First-principles data

With r2SCAN, we obtain for Y3Tl5 (space group Cmcm) an average volume per atom of 26.7 Å³/atom. With r2SCAN, we obtain for MgSc2O4 (space group Fd-3m) an average volume per atom of 11.9 Å³/atom. With HSE06, we obtain for SrPbTi2SnO8 (space group Cm) an average volume per atom of 14.1 Å³/atom. Calculations on Ag2Hg3Ge3S6 (space group I-4m2) with r²SCAN+rVV10 yield an average volume per atom of 21.9 Å³/atom. With r2SCAN, we obtain for Pd2Zn3In (space group P6/mmm) an average volume per atom of 16.1 Å³/atom. Calculations on GaCu2Ag (space group P4/mmm) with OFR2 yield an average volume per atom of 13.5 Å³/atom. Calculations on PbSiS2Se2 (space group C2) with LDA (remark: doubtful: it relaxed to a cell whose proportions differ from the given one's by over 8%) yield an average volume per atom of 25.1 Å³/atom. Calculations on CsNa2BiBr6 (space group R3) (under biaxial strain of +2.4% in the (0001) plane) with PBEsol yield an average volume per atom of 35.6 Å³/atom. Calculations on Y8Al (space group I4/mmm) with PBEsol yield an average volume per atom of 28.9 Å³/atom. Calculations on ordered CdSe0.5Te0.5 (space group P3m1) with Stillinger-Weber (force field) yield an average volume per atom of 30.7 Å³/atom. Calculations on Ca2HgO3 (space group Immm) with LDA yield an average volume per atom of 13.2 Å³/atom. Calculations on ordered Sc0.5Ga0.5N (space group Pmc21) with r2SCAN yield an average volume per atom of 12.8 Å³/atom. Calculations on LaZrSb (space group P4/nmm) with r²SCAN+rVV10 yield an average volume per atom of 28.1 Å³/atom. With SevenNet-0 (machine-learned potential), we obtain for AgNaTa2O6 (space group Amm2) an average volume per atom of 12.7 Å³/atom. Calculations on Ba5S4I (space group C2/m) with r²SCAN+rVV10 yield an average volume per atom of 34.0 Å³/atom. As measured, MoPO5 (Cc) has a volume of 12.23 Å³/atom (300 K, diffraction). Calculations on MoPO5 (space group C2/c) with MACE-MPA-0 (machine-learned potential) yield an average volume per atom of 13.1 Å³/atom. With r2SCAN, we obtain for YRhH3 (space group Cmcm) an average volume per atom of 10.0 Å³/atom. With r²SCAN+rVV10, we obtain for Cs2Hg3Sn2S8 (space group P-1) an average volume per atom of 29.0 Å³/atom. Calculations on NbV3Au4Al4 (space group C2/m) with MACE-MPA-0 (machine-learned potential) (remark: not the ground state) yield an average volume per atom of 15.7 Å³/atom. Calculations on V2PdAu (space group P4/mmm) with MS1 yield an average volume per atom of 14.3 Å³/atom. Calculations on SrPtGa (space group P-6m2) with WC yield an average volume per atom of 23.6 Å³/atom. Calculations on ordered Ba0.5Ca2.5Ag (space group Immm) with r2SCAN yield an average volume per atom of 37.6 Å³/atom. Calculations on CrTiO4 (space group P2/c) with r²SCAN+U yield an average volume per atom of 9.8 Å³/atom. With r2SCAN, we obtain for Cu3AlS4 (space group I-42m) (+2.25% uniaxial deformation along [001]) an average volume per atom of 18.0 Å³/atom.